We ran r2SCAN on Sr3TeO6 (space group #14) and found that its volume per atom is 15 Å³ per atom. As measured, Sr3TeO6 (P-1) has a volume of 14.36 Å³/atom (296 K, diffraction).

When W2VS3Se3 (space group Cm) is calculated with rVV10, the volume per atom is 20 Å³ per atom.

We ran r2SCAN+rVV10 on Cs2Ac2USe6 (space group #12) and found that its volume per atom is 39 Å³ per atom.

We ran PBEsol on SrAg5 (space group #216) (pressure: 1 GPa) and found that its volume per atom is 20 Å³ per atom. Experiment gives SrAg5 (P6/mmm) at ambient pressure a volume of 21.47 Å³/atom (diffraction).